## TbMnO3 (Pnma)
r2SCAN+U results
vibrational entropy at 50 K: 6.5 J/(mol K)
vibrational entropy at 100 K: 24.0 J/(mol K)
vibrational entropy at 200 K: 64.0 J/(mol K)
vibrational entropy at 298 K: 99.5 J/(mol K)
vibrational entropy at 600 K: 176.0 J/(mol K)
vibrational entropy at 1000 K: 237.0 J/(mol K)

## MnTa3S8 (P63mc)
r2SCAN results
hull distance: 27 meV per atom
cohesive energy: 5.30 eV atom⁻¹
N(E_F): 0.29 per eV per atom
Sommerfeld constant without mass enhancement: 8.2 mJ/(mol K²)
density: 5.82 g/cm3
formation energy per atom including spin-orbit coupling: -1.073 eV atom⁻¹

## Nb2CrMn (110) surface (Fm-3m), 6.5 Å thick layer
PBEsol+DMFT results
Sommerfeld parameter γ: 40.12 mJ/(mol K²)

## NiCr2S4 (C2/m)
r2SCAN results
vibrational entropy at 50 K: 8.4 J/(mol K)
vibrational entropy at 100 K: 39.9 J/(mol K)
vibrational entropy at 200 K: 113.4 J/(mol K)
vibrational entropy at 298 K: 171.5 J/(mol K)
vibrational entropy at 600 K: 285.6 J/(mol K)
vibrational entropy at 1000 K: 373.1 J/(mol K)

## Sc2CoAs (Amm2)
r2SCAN results
hull distance: 89 meV per atom
cohesive energy: 4.77 eV atom⁻¹
N(E_F): 0.28 per eV per atom
Sommerfeld constant without mass enhancement: 2.64 mJ/(mol K²)
density: 5.25 g/cm3

## La4ScSb5 (I4/mmm)
r2SCAN+rVV10 results
hull distance: 62 meV per atom
cohesive energy: 4.89 eV atom⁻¹
N(E_F): 0.10 per eV per atom
Sommerfeld constant without mass enhancement: 2.4 mJ/(mol K²)
density: 6.06 g/cm3
formation energy per atom including spin-orbit coupling: -1.386 eV atom⁻¹

## Na2ReO3 (P63/mcm)
r2SCAN results
heat capacity at 50 K and constant volume: 21.6 J/(mol K)
heat capacity at 100 K and constant volume: 60.6 J/(mol K)
heat capacity at 200 K and constant volume: 102.6 J/(mol K)
heat capacity at 298 K and constant volume: 120.6 J/(mol K)
heat capacity at 600 K and constant volume: 139.8 J/(mol K)
heat capacity at 1000 K and constant volume: 145.8 J/(mol K)

## FeSi (R-3m)
r2SCAN results
directionally averaged linear coefficient of thermal expansion (CTE) at 300 K: 8.351 ppm/K
average Grüneisen parameter at 300 K: 2.001
isobaric heat capacity C_p at T = 300 K: 42.14 J/(mol K)
third-law entropy at 298.15 K: 36.92 J/(mol K)
measured: FeSi (P213): linear thermal expansion coefficient = 15.7 10⁻⁶/K (polycrystal, 273 K, dilatometry), heat capacity = 11.6 cal/(mol K) (293 K), standard entropy = 11 cal/(mol K) (298 K)

## BaSnS2 (Pm)
r2SCAN+rVV10 results
vibrational entropy at 50 K: 22.8 J/(mol K)
vibrational entropy at 100 K: 59.6 J/(mol K)
vibrational entropy at 200 K: 115.6 J/(mol K)
vibrational entropy at 298 K: 152.4 J/(mol K)
vibrational entropy at 600 K: 220.0 J/(mol K)
vibrational entropy at 1000 K: 270.8 J/(mol K)

## K2InSb (Pbcm)
r2SCAN+rVV10 results
hull distance: 6 meV per atom
cohesive energy: 2.33 eV atom⁻¹
N(E_F): 0.06 per eV per atom
Sommerfeld constant without mass enhancement: 0.60 mJ/(mol K²)
density: 3.76 g/cm3
formation energy per atom including spin-orbit coupling: -0.506 eV atom⁻¹

## MoAl (Cmmm)
PBEsol results
minimum optical phonon frequency ω_min at the Γ point (imaginary modes negative): 83.45 cm-1
directionally averaged linear coefficient of thermal expansion (CTE) at 300 K: 8.096 ppm/K
average Grüneisen parameter at 300 K: 1.829
isobaric heat capacity C_p at T = 300 K: 45.96 J/(mol K)
third-law entropy at 298.15 K: 52.32 J/(mol K)

## ordered InAs0.5P0.5 (I-42d)
r2SCAN+rVV10 results
heat capacity at 50 K and constant volume: 16.6 J/(mol K)
heat capacity at 100 K and constant volume: 30.2 J/(mol K)
heat capacity at 200 K and constant volume: 42.4 J/(mol K)
heat capacity at 298 K and constant volume: 46.2 J/(mol K)
heat capacity at 600 K and constant volume: 49.0 J/(mol K)
heat capacity at 1000 K and constant volume: 49.6 J/(mol K)

## Tm3Sb (P42/n)
r2SCAN+rVV10 results
N(E_F): 0.78 per eV per atom
Sommerfeld constant without mass enhancement: 7.32 mJ/(mol K²)
density: 9.41 g/cm3
net magnetic moment excluding 4f moments: 0.69 μB per formula unit
formation energy per atom including spin-orbit coupling: -0.688 eV atom⁻¹

## beta-FeB (Pnma)
PBEsol+DMFT at 600 K with a fixed double counting, paramagnetic results
DMFT bandgap E_g in the PM phase: 0.0 eV
ratio of the DMFT effective mass to the band mass: 2.40
linear specific-heat coefficient γ (DMFT, per f.u.): 21.0 mJ/(mol K²)
highest DMFT-calculated instantaneous local moment along the quantization axis: 1.92 μB
largest dynamically screened local magnetic moment along a single axis in the paramagnetic phase (DMFT): 0.94 μB
measured: band gap = 0 eV (a metal, no gap), Sommerfeld coefficient = 10.33 mJ/(mol K²)

## NbMnRuAl (F-43m)
r2SCAN results
hull distance: 63 meV per atom
cohesive energy: 5.31 eV atom⁻¹
N(E_F): 0.48 per eV per atom
Sommerfeld constant without mass enhancement: 4.52 mJ/(mol K²)
density: 7.75 g/cm3

## ordered Ge0.5Si0.5 (P21)
self-consistent phonons (a learned potential corrected by r2SCAN, on DFT's structure as the potential relaxed it when warm) results
SCPH phonon entropy S_ph(300 K) from an ML potential with an r²SCAN correction: 24.8 J/(mol K)
vibrational contribution to the free energy at 300 K by SCPH with an interatomic potential corrected to the r2SCAN level: 12.3 meV per atom
SCPH volume V at T = 300 K with an interatomic potential corrected to the r2SCAN level: 21.50 Å³/atom
σ^A (300 K, SCPH, r²SCAN-corrected ML potential): 0.16

## L12-ordered NiPd3
r2SCAN results
hull distance: 51 meV per atom
cohesive energy: 4.21 eV atom⁻¹
N(E_F): 1.29 per eV per atom
Sommerfeld constant without mass enhancement: 12.12 mJ/(mol K²)
density: 11.2 g/cm3

## LaHg2 (P6/mmm)
r2SCAN results
hull distance: 0.0 meV per atom
cohesive energy: 2.20 eV atom⁻¹
N(E_F): 0.69 per eV per atom
Sommerfeld constant without mass enhancement: 4.89 mJ/(mol K²)
density: 11.27 g/cm3
formation energy per atom including spin-orbit coupling: -0.659 eV atom⁻¹

## tetragonal Nb5Ge3
r2SCAN results
heat capacity at 50 K and constant volume: 36.8 J/(mol K)
heat capacity at 100 K and constant volume: 111.2 J/(mol K)
heat capacity at 200 K and constant volume: 168.8 J/(mol K)
heat capacity at 298 K and constant volume: 184.8 J/(mol K)
heat capacity at 600 K and constant volume: 196.0 J/(mol K)
heat capacity at 1000 K and constant volume: 198.4 J/(mol K)

## Ir5GaAl4 (P4/mmm)
r2SCAN results
hull distance: 5 meV per atom
cohesive energy: 6.20 eV atom⁻¹
N(E_F): 0.21 per eV per atom
Sommerfeld constant without mass enhancement: 4.8 mJ/(mol K²)
density: 14.02 g/cm3
formation energy per atom including spin-orbit coupling: -0.885 eV atom⁻¹

## ZnSnSbAs (Cc)
r2SCAN+rVV10, harmonic results
highest phonon frequency calculated with r2SCAN: 239 cm-1
harmonic vibrational entropy at 298 K from r2SCAN: 154.4 J/(mol K)
largest-magnitude imaginary frequency in the r2SCAN phonon spectrum (shown as negative, 0 if none): 0 cm-1
RMS displacement of Sb along one axis at 0 K (r2SCAN): 0.0394 Å
r2SCAN Sb-projected mean phonon frequency ⟨ω⟩: 125 cm-1
Sb-sublattice mean force constant at the r2SCAN level: 139 N/m

## HgAl2S4 (I-4)
r2SCAN results
heat capacity at 50 K and constant volume: 41.3 J/(mol K)
heat capacity at 100 K and constant volume: 80.5 J/(mol K)
heat capacity at 200 K and constant volume: 130.2 J/(mol K)
heat capacity at 298 K and constant volume: 150.5 J/(mol K)
heat capacity at 600 K and constant volume: 168.0 J/(mol K)
heat capacity at 1000 K and constant volume: 172.2 J/(mol K)

## Ca3Ga2N4 (C2/c)
r2SCAN results
heat capacity at 50 K and constant volume: 22.5 J/(mol K)
heat capacity at 100 K and constant volume: 75.6 J/(mol K)
heat capacity at 200 K and constant volume: 146.7 J/(mol K)
heat capacity at 298 K and constant volume: 180.0 J/(mol K)
heat capacity at 600 K and constant volume: 211.5 J/(mol K)
heat capacity at 1000 K and constant volume: 219.6 J/(mol K)

## Fe2Ni8In (C2/m)
r2SCAN results
hull distance: 85 meV per atom
cohesive energy: 4.50 eV atom⁻¹
N(E_F): 0.67 per eV per atom
Sommerfeld constant without mass enhancement: 17.4 mJ/(mol K²)
density: 9.07 g/cm3